First-principles data

amorphous SnO2-In2O3-SiO2 (molar ratio 45.2:19:35.7) was studied in r2SCAN+rVV10 (remark: a learned potential made the glass), where its phonon contribution to the entropy at room temperature equals 2.27 k_B per atom and its energy of zero-point motion equals 77.3 meV per atom. SnZn3Ir2Ca2 (Cm) was studied in r2SCAN meta-GGA, where its energy above the hull (EAH) equals 66 meV per atom, its cohesive energy (E_coh) equals 3.71 eV/atom, its N(E_F) equals 0.50 per eV per atom, its unrenormalised electronic heat capacity coefficient equals 9.44 mJ/(mol K²), its ρ equals 8.08 g cm⁻³ and its E_form (SOC) equals -0.431 eV/atom. Within r2SCAN meta-GGA, La2YAgS5 (Cmc21) is found to have a constant-volume heat capacity at 50 K of 68.4 J/(mol K), a constant-volume heat capacity at 100 K of 138.6 J/(mol K), a constant-volume heat capacity at 200 K of 194.4 J/(mol K), a constant-volume heat capacity at 298 K of 209.7 J/(mol K), a constant-volume heat capacity at 600 K of 220.5 J/(mol K) and a constant-volume heat capacity at 1000 K of 223.2 J/(mol K). ZnZr5Sb3 (P63/mcm) was studied in r2SCAN meta-GGA, where its heat capacity C_p at room temperature equals 219.6 J/(mol K), its heat capacity per unit mass at room temperature equals 0.248 kJ/(kg K) and its C_el equals 2.7 J/(mol K). Within r2SCAN meta-GGA, MnFe3Al4 (P4/mmm) is found to have a vib. entropy (50 K) of 6.4 J/(mol K), a vib. entropy (100 K) of 40.0 J/(mol K), a vib. entropy (200 K) of 122.4 J/(mol K), a vib. entropy (298 K) of 188.0 J/(mol K), a vib. entropy (600 K) of 318.4 J/(mol K) and a vib. entropy (1000 K) of 418.4 J/(mol K). tripotassium arsenide (K3As) (P63/mmc) was studied in GGA-PBEsol, where its 298.15 K entropy equals 195.88 J/(mol K). ThCeRb2Se4 (P2/m) was studied in r2SCAN+rVV10, where its energy above the hull (EAH) equals 32 meV per atom, its cohesive energy (E_coh) equals 4.78 eV/atom, its N(E_F) equals 0.67 per eV per atom, its unrenormalised electronic heat capacity coefficient equals 12.64 mJ/(mol K²), its ρ equals 5.54 g cm⁻³ and its E_form (SOC) equals -1.884 eV/atom. Al5Ni2Nb (I4/mmm) was studied in PBEsol+DMFT, where its Sommerfeld parameter γ equals 5.136 mJ/(mol K²). Within r2SCAN meta-GGA, AuSn2 with 8 of 16 Sn atoms replaced by Pb is found to have a relative volume change upon formation from the pure elements of 3.99 %, an enthalpy of formation of -0.0950 eV/atom and a formation energy relative to competing phases of 0.033 eV/atom. Within r2SCAN meta-GGA, Y8CAs3Se4 (R-3m) is found to have an energy above the hull (EAH) of 24 meV per atom, a cohesive energy (E_coh) of 5.53 eV/atom, a N(E_F) of 0.32 per eV per atom, an unrenormalised electronic heat capacity coefficient of 12.2 mJ/(mol K²) and a ρ of 5.61 g cm⁻³. Within r2SCAN meta-GGA, BaCa4Au4 (P42/n) is found to have an energy above the hull (EAH) of 96 meV per atom, a cohesive energy (E_coh) of 3.37 eV/atom, a N(E_F) of 0.73 per eV per atom, an unrenormalised electronic heat capacity coefficient of 15.48 mJ/(mol K²), a ρ of 6.34 g cm⁻³ and an E_form (SOC) of -0.699 eV/atom. Ga5Pt2Sc4 (P2/m) was studied in r2SCAN meta-GGA, where its energy above the hull (EAH) equals 133 meV per atom, its cohesive energy (E_coh) equals 4.61 eV/atom, its N(E_F) equals 0.49 per eV per atom, its unrenormalised electronic heat capacity coefficient equals 12.6 mJ/(mol K²), its ρ equals 7.59 g cm⁻³ and its E_form (SOC) equals -0.818 eV/atom. CoAl2 (Fm-3m) was studied in PET-OMAD-S (machine-learned potential), where its isotropically averaged linear thermal expansion coefficient (TEC) at room temperature equals 2.477 ×10⁻⁶ K⁻¹, its thermodynamic Grüneisen parameter γ_th at room temperature equals 0.336, its C_p at room temperature equals 66.72 J/(mol K) and its 298.15 K entropy equals 73.47 J/(mol K). TiHfOS (P-3m1) was studied in PBEsol+DMFT, where its Sommerfeld parameter γ equals 10.244 mJ/(mol K²). TiTa6W5 (Immm) was studied in r2SCAN meta-GGA, where its energy above the hull (EAH) equals 13 meV per atom, its cohesive energy (E_coh) equals 7.77 eV/atom, its N(E_F) equals 0.80 per eV per atom, its unrenormalised electronic heat capacity coefficient equals 22.7 mJ/(mol K²), its ρ equals 16.81 g cm⁻³ and its E_form (SOC) equals -0.076 eV/atom. When MgAgSb (F-43m) is measured, the linear thermal expansion coefficient is 21 10⁻⁶/K (300 to 693 K, high-temperature powder X-ray diffraction). MgAgSb (F-43m) was studied in GGA-PBEsol, where its isotropically averaged linear thermal expansion coefficient (TEC) at room temperature equals 16.20 ×10⁻⁶ K⁻¹, its thermodynamic Grüneisen parameter γ_th at room temperature equals 1.846, its C_p at room temperature equals 74.31 J/(mol K) and its 298.15 K entropy equals 118.17 J/(mol K). Within PET-MAD, harmonic, on a structure that the potential relaxed and DFT didn't, GeSb2Se5 (P21/m) is found to have an ω_upper/ω_lower of the lowest phonon gap (MLIP, 1 if none) of 1.09, a zero-point energy from a machine-learned potential of 23.9 meV per atom and a harmonic lattice entropy at 298 K from ML force field phonons of 332.0 J/(mol K). CuPd7 (Fm-3m) was studied in r2SCAN meta-GGA, where its vib. entropy (50 K) equals 28.0 J/(mol K), its vib. entropy (100 K) equals 100.0 J/(mol K), its vib. entropy (200 K) equals 213.6 J/(mol K), its vib. entropy (298 K) equals 288.0 J/(mol K), its vib. entropy (600 K) equals 424.0 J/(mol K) and its vib. entropy (1000 K) equals 525.6 J/(mol K). Within r2SCAN meta-GGA, GaV2 (I4/mmm) is found to have a wavenumber of the lowest-lying optical phonon at the Brillouin zone centre (negative if imaginary) of 214.0 1/cm, an isotropically averaged linear thermal expansion coefficient (TEC) at room temperature of 7.929 ×10⁻⁶ K⁻¹, a thermodynamic Grüneisen parameter γ_th at room temperature of 1.445, a C_p at room temperature of 70.53 J/(mol K) and a 298.15 K entropy of 80.61 J/(mol K). NiDyC2 (Amm2) was studied in r2SCAN meta-GGA, where its energy above the hull (EAH) equals 0.0 meV per atom, its N(E_F) equals 0.27 per eV per atom, its unrenormalised electronic heat capacity coefficient equals 2.52 mJ/(mol K²) and its ρ equals 8.48 g cm⁻³. MoTaTe4 (Pmn21) was studied in r2SCAN+rVV10, harmonic, where its upper edge divided by lower edge of the lowest-frequency gap in the r2SCAN phonon spectrum (set to 1 without a gap) equals 1.03, its zero-point energy (ZPE) calculated with r2SCAN equals 25.5 meV per atom and its harmonic vibrational entropy at 298 K from r2SCAN equals 228.6 J/(mol K). Within r2SCAN+rVV10, amorphous Te64Ge29Sb7 (remark: a learned potential made the glass) is found to have a phonon contribution to the entropy at room temperature of 5.71 k_B per atom and an energy of zero-point motion of 19.7 meV per atom. Within r2SCAN meta-GGA, Ga2Zn4Hf3 (C2/m) is found to have an energy above the hull (EAH) of 1 meV per atom, a cohesive energy (E_coh) of 3.81 eV/atom, a N(E_F) of 0.34 per eV per atom, an unrenormalised electronic heat capacity coefficient of 7.20 mJ/(mol K²), a ρ of 10.45 g cm⁻³ and an E_form (SOC) of -0.401 eV/atom. Within PBEsol+DMFT, Ga4Fe (P4/mmm) is found to have a Sommerfeld parameter γ of 31.415 mJ/(mol K²).